Calculated properties

According to r²SCAN+rVV10, Cl₂HfSe₂ (C2/m) has a static dielectric constant ε0 of 8.2.
At the GGA-PBEsol level, MgCdSe2 (R3m) shows a G_Hill of 15.10 GPa, a polycrystalline Young's modulus (Hill) of 41.16 GPa, an elastic stiffness c11 of 75.75 GPa, an elastic stiffness c12 of 40.37 GPa and an elastic stiffness c13 of 34.82 GPa.
According to the Bethe-Salpeter equation (on r²SCAN's bands), LiBO2 (I-42d) (gap: G0W0) has a S1 exciton binding energy (BSE) of 0.669 eV, an energy of the first non-dark singlet exciton relative to the lowest singlet of 94 meV and a singlet–triplet energy gap ΔEST of 73.3 meV.
At the r²SCAN+rVV10 level, CaGeP₂S₆ (R3) shows a formation enthalpy of -0.72 eV/atom.
At the VASP (PBEsol with hybrid band edges) level, 375 °C-annealed GaP with a GaAs content of 20% and mercury doping of 10^16.5 cm⁻³ (growth conditions: 725 °C, anion share 0, 10^−1.5 bar hydrogen) (remark: in holes, at the solubility limit) shows a log10 of the doping limit in cm⁻³ of 15.56.
According to AMSET (r²SCAN's bands fitted to HSE06's, with spin-orbit coupling), B1 CaO (temperature: 300, bands: hse06, carriers: holes, doping: 19) has an AMSET thermopower at 300 K for 10¹⁹ cm⁻³ hole doping of 377 μV K⁻¹.
According to r²SCAN+rVV10, thorium zirconium chloride (ThZrCl₈) (C2) has a net magnetic moment μ of 0.00 μB per atom.
Experiment gives MnF2 (rutile, P42/mnm) an ordered moment of 5 μB (for Mn). According to r²SCAN+U, manganese fluoride (MnF₂) (Fm-3m) has a maximum local magnetic moment of 4.40 μ_B, a magnetization of 0.00 T and an energy gain of the FM state over the most stable alternative spin configuration of -7 meV per magnetic atom.
Experiment gives BAs (zinc blende, F-43m) at ambient pressure a smallest direct gap of 4.12 eV (300 K, spectroscopic ellipsometry). At the PBE0 level, cubic BAs (F-43m) (at 16 GPa) shows a calculated minimum direct band gap of 5.012 eV.
According to CHGNet 0.3.0 (machine-learned potential), the Au-Mg compound Au₃Mg₂ (P-3m1) has an atomic volume of 20.5 A^3/atom.
At the BLYP level, lithium vanadium sulfide (Li₃VS₄) (P-43m) shows an average electron effective mass of 2.54 m_e.
According to GGA-PBEsol, the Ni-Cu-Sn compound Ni₃Cu₃Sn₂ (P-6m2) has a lowest optical phonon frequency at Γ (imaginary shown as negative) of 92.44 cm-1, a phonon contribution to the basal-plane electrical resistivity at 300 K of 14.35 μΩ·cm, a 300 K lattice-scattering resistivity along c of 6.804 μΩ·cm, an electron-phonon coupling parameter of 0.217 and a mean free path of electrons at 300 K of 10.82 nm.
At the GGA-PBEsol level, C₂HfSi (P-4m2) ((001) plane strained biaxially by +0.75%) shows an elastic stiffness c44 of 25.54 GPa, a strain energy Es of 1.159 meV atom⁻¹, a mean in-plane normal stress in the tension-positive convention of 1.932 GPa, a Poisson's ratio from the Hill-averaged bulk and shear moduli of 0.384, a speed of sound (longitudinal, polycrystalline) of 5.559 km s⁻¹ and a S-wave velocity of the polycrystalline material of 2.409 km s⁻¹.
At the r²SCAN, of the electrons alone, at long wavelengths level, AlNaSSe (Ima2) shows a birefringence of 0.160 and an optical refractive index of 2.162.
At the r²SCAN+rVV10 level, Cs₃FSe (Pm-3m) shows a formation enthalpy of -1.95 eV/atom.
According to HSE, As₂Ge₂Se₅ (P-3m1) has a calculated smallest direct band-gap energy Eg,dir of 0.71 eV.
At the r²SCAN level, CdGeNa₂O₄ (Pc) shows a theoretical density of 4.21 g/cm^3, a formation energy ΔEcp relative to the most competing phases of 0 meV atom⁻¹ and a cohesive energy of 4.08 eV/atom.
Experiment gives unstrained HfN (Fm-3m) a volume of 11.53 Å³/atom (diffraction). At the r²SCAN level, rock-salt HfN (uniaxial strain ε = +2% along [001]) shows an atomic volume of 11.7 A^3/atom.
According to r²SCAN, lithium zirconium titanium arsenide (LiZrTiAs) (P4/nmm) has a theoretical density of 5.27 g/cm^3 and a cohesive energy of 4.43 eV/atom.
At the MACE-MPA-0 (machine-learned potential) level, Zn on the Cu site in strontium copper arsenide (SrCu₂As₂) (I4/mmm) (1 of 10 replaced) shows a ΔE_sub of -0.02 eV.
According to r²SCAN+rVV10, magnesium zinc telluride (MgZnTe₂) (I-42d) has a theoretical density of 4.66 g/cm^3, a formation energy ΔEcp relative to the most competing phases of 16 meV atom⁻¹ and a cohesive energy of 2.89 eV/atom.
At the GGA-PBEsol level, scandium gallium aluminum nitride (ScGa₂AlN₄) (Cmmm) shows a compression modulus of 229 GPa.
Measurements on AgBiTe2 (rocksalt (B1), Fm-3m) find a band gap of 0.3 eV. At the rev-vdW-DF2 level, silver bismuth telluride (AgBiTe₂) (P3m1) shows a calculated band-gap energy of 0.47 eV.
At the PET-MAD-S 1.6 (machine-learned potential) level, a neutral interstitial H atom in rhenium ruthenium platinum silicide (Re₂RuPtSi₂) (Pmn2₁) (24-site supercell, all Δμ = 0 relative to the elemental phases) shows an E_form of 0.94 eV.
In the lab, unstrained Ge (diamond, Fd-3m) shows a highest zone-centre phonon of 300.6 cm⁻¹ (Raman). According to DFT-LDA, 4H-Ge ((0001) plane strained biaxially by +2.25%) (remark: without LO-TO splitting) has a top zone-centre optical mode of 292 cm-1.
At the phonons alone in r²SCAN, at 300 K level, Ca (P6₃/mmc) shows an electron MFP at 300 K from r²SCAN of 20.6 nm.
Experiment gives MnO6Pb2Te (Fm-3m) a density of 8.643 g/cm³ (cubic, single crystal, X-ray density). At the r²SCAN level, MnO₆Pb₂Te (Fm-3m) shows a theoretical density of 8.72 g/cm^3 and a cohesive energy of 4.21 eV/atom.
When unstrained Al2O3 (α (corundum), R-3c) is measured, the band gap is 9.0 eV (approximate value). At the HSE06@PBE level, θ-Al2O3 (C2/m) (-0.8% uniaxial strain along [010]) shows a calculated minimum direct band gap of 7.080 eV.
At the PET-OMAD-S (machine-learned potential) level, aluminum niobium carbide (AlNbC₂) (P-6m2) shows a lowest optical phonon frequency at Γ (imaginary shown as negative) of 201.8 cm-1.
According to r²SCAN+rVV10, cesium chromium sulfide (Cs₄Cr₆S₇) (Amm2) has a theoretical density of 3.94 g/cm^3, a formation energy ΔEcp relative to the most competing phases of 32 meV atom⁻¹ and a cohesive energy of 3.80 eV/atom.
At the r²SCAN level, radium bismuth oxide (Ra₄Bi₃O₁₀) (I4/mmm) shows a theoretical density of 9.16 g/cm^3, a formation energy ΔEcp relative to the most competing phases of 2 meV atom⁻¹, a cohesive energy of 4.44 eV/atom and a N(EF) of 0.15 per eV per atom.
According to r²SCAN+D4, VSb2 (I4/mcm) has a maximum local magnetic moment of 2.06 μ_B, a magnetization of 0.00 T, an unsigned degree of spin polarisation at EF of 0.0 % and an energy gain of the FM state over the most stable alternative spin configuration of -40 meV per magnetic atom.